## CrSiTe3 in #148, at 300 K
r²SCAN+rVV10 results
phonon thermal conductivity: 11 W/mK
kL (no isotope scattering): 11 W/mK
lattice thermal conductivity at a grain size of 100 nm: 5.3 W/mK
phononic thermal diffusivity: 7.8 mm²/s
isochoric heat capacity Cv: 1.38 MJ/(m³ K)
heat-capacity-weighted anharmonic phonon linewidth as a percentage of frequency: 0.72
experimental value: thermal conductivity = 1.15 W/(m K) (polycrystal, 95% dense, 295 K, laser flash)

## YCrSbO6 in P-31c
r²SCAN+U results
mean atomic volume: 12.2 Å3/atom

## C14 TaMn2
optB86b-vdW results
mean atomic volume: 12.9 Å3/atom
experimental value: volume = 13.26 Å³/atom (diffraction)

## NbIr3 in contact with AlGaN2 (10-10)
r²SCAN with HSE06 band edges results
remark: this method failed its lab check
electron Schottky barrier: 1.83 eV
hole Schottky barrier: 2.36 eV

## Zr2GeAs in #166
DFT (r2SCAN) results
ε2^inter(0.5 eV): 9.4
ε2^inter(0.75 eV): 8.0
ε2^inter(1 eV): 8.0
ε2^inter(1.25 eV): 10
ε2^inter(1.5 eV): 11
ε2^inter(2 eV): 17

## Ti3Mn3SiAs2 in P-62m
DFT (r2SCAN) results
unscreened free-carrier plasma energy ħω_p: 2.29 eV
lowest of the three principal unscreened plasma energies: 1.97 eV
lowest plasmon energy ħω_pl: 19.76 eV
percentage of solar radiation absorbed by an opaque slab: 47 %
visible light transmittance of a 10 nm film: 25 %
width of the hyperbolic region: 0.00 eV

## P63/mmc C(0001) on R-3 ZnPtF6(12-32)
r²SCAN+rVV10 with HSE06 band edges results
remark: this method failed a lab check: a barrier's change between two metals on one substrate
electron Schottky barrier: 0.61 eV
hole Schottky barrier: 3.66 eV

## InAsSe in #62
r²SCAN+rVV10 results
electron effective mass me* along the b direction: 0.12 m0
effective electron mass in the c direction: 0.20 m0
me* along a: 0.78 m0

## HfMoSi in P-62m, (10-10) surface, 12.1 Å film
r²SCAN+SOC results
DOS within ~0.2 eV of EF: 0.718 states/eV per atom

## HgZn3S4 in P-43m
DFT (r2SCAN) results
mean atomic volume: 21.0 Å3/atom

## AcCuTeO6 in #149, +3.6% shear strain between [11-20] and [0001]
DFT (r2SCAN) results
calculated energy gap: 1.10 eV

## HfZrTiTe5S in #1
HSEsol+SOC results
remark: doubtful: it includes the strain energy of another functional's geometry
formation energy referenced to the P312 phases of HfZrTiS6 and HfZrTiTe6: 9.414 meV/atom

## CrSn2 in #180, -0.75% biaxial strain in the (0001) plane
DFT (PBEsol) results
relative change in the (0001) interplanar spacing: 0.343 %

## Pb2O3 in #14
DFT (r2SCAN) results
distance to the convex hull: 9 meV/atom
cohesive energy of the solid: 3.93 eV/atom
mass density: 9.82 g/cm^3
ΔHf (incl. SOC): -0.989 eV/atom
experimental value: density = 10.05 g/cm³ (monoclinic), formation enthalpy = -491.7 kJ/mol (298 K)

## Na3PbIn3Br8 in R-3m
r²SCAN+rVV10 results
first-neighbor distance r(Na–Br): 2.96 Å
first-neighbor distance r(Pb–Br): 3.03 Å
first-neighbor distance r(In–Br): 3.29 Å

## ScAlN2 (100) [wurtzite (11-20)] with a Ta2B (101) overlayer
r²SCAN+rVV10 results
shortest interatomic distance across the interface: 1.96 Å
interface dipole potential: -0.67 eV

## Y6C2NO3 in #12, at 4 GPa
DFT (r2SCAN) results
frequency of the lowest Γ-point optical mode (negative values denote imaginary frequencies): 146.4 1/cm

## K2PdF3Cl in #38
r²SCAN+D3(BJ)-ATM results
calculated Eg^dir: 1.796 eV

## RbScO2 in P63/mmc
DFT (r2SCAN) results
calculated energy gap: 4.01 eV

## BiCu3O2(SeO3)2Cl francisite
hybrid DFT (HSE06) results
calculated energy gap: 3.27 eV

## orthorhombic Ag8SiS6
B3LYP results
remark: it relaxed far from the starting structure
mean atomic volume: 22.1 Å3/atom
experimental value: volume = 19.59 Å³/atom (diffraction)

## FePt2Be in #123
DFT (r2SCAN) results
small-sphere absorption in water over the 400–700 nm range: 14 μm²/μm³
small-sphere absorption in water over the 700–1350 nm range: 5.7 μm²/μm³

## V7Ni6 in #166
DFT (r2SCAN) results
V-3d N(EF) per eV per V atom: 1.08
Ni-3d N(EF) per eV per Ni atom: 0.48

## ZnAt2 in #137
r²SCAN+rVV10 results
first-neighbor distance r(Zn–At): 2.72 Å

## beta-Si3N4 in P63/m, Mn substituting for Si, 1 in 18
HISS results
calculated largest gap near EF: 2.449 eV
calculated HOMO-LUMO gap: 2.449 eV
net μ_spin per cell: 3 μB
largest atomic spin magnetic moment: 2.571 μB
experimental value: undoped Si3N4 (amorphous): band gap = 5.0 eV (approximate value)

## Ba3CaMg2 in P4/mmm
DFT (r2SCAN) results
first-neighbor distance r(Ba–Mg): 3.75 Å
first-neighbor distance r(Ba–Ca): 4.24 Å

## paralstonite BaCa(CO3)2, p-type carriers
r²SCAN with spin–orbit coupling results
thermoelectric power at 900 K and a carrier density of 1e+18 cm⁻³: 780 μV/K
thermoelectric power at 900 K and a carrier density of 1e+19 cm⁻³: 582 μV/K
thermoelectric power at 900 K and a carrier density of 1e+20 cm⁻³: 383 μV/K
thermoelectric power at 900 K and a carrier density of 1e+21 cm⁻³: 182 μV/K

## FeSbTe in #14
DFT (r2SCAN) results
EFG tensor eigenvalue Vzz for Fe: -8.30 ×10²¹ V/m²
EFG asymmetry parameter η at the Fe site: 0.58
EFG tensor eigenvalue Vzz for Sb: 28.8 ×10²¹ V/m²
EFG asymmetry parameter η at the Sb site: 0.59
Sb quadrupolar coupling magnitude: 378 MHz
highest Sb NQR frequency: 107 MHz

## NaNbO3 in #33, at 300 K
DFT (r2SCAN) results
median mean free path (MFP) of heat-conducting phonons: 4.0 nm
median group velocity of heat-carrying phonons: 2.9 km s⁻¹
median phonon lifetime (heat-carrying modes): 1.5 ps

## Sr2HfS4 in #55, electrons in the conduction band
r²SCAN with spin–orbit coupling results
maximum power factor divided by relaxation time at room temperature: 8.9 ×10¹⁰ W/(m K² s)
maximum power factor divided by relaxation time at 600 K: 24 ×10¹⁰ W/(m K² s)
maximum power factor divided by relaxation time at 900 K: 35 ×10¹⁰ W/(m K² s)

## LaIrGa in #62
DFT (r2SCAN) results
Ga quadrupolar coupling magnitude: 15.7 MHz
highest Ga NQR frequency: 9.02 MHz

## Pd5GeP in #123
DFT (r2SCAN) results
P 3p orbital occupancy per atom: 3.5
occupied P 3p band center relative to the Fermi level: -5.71 eV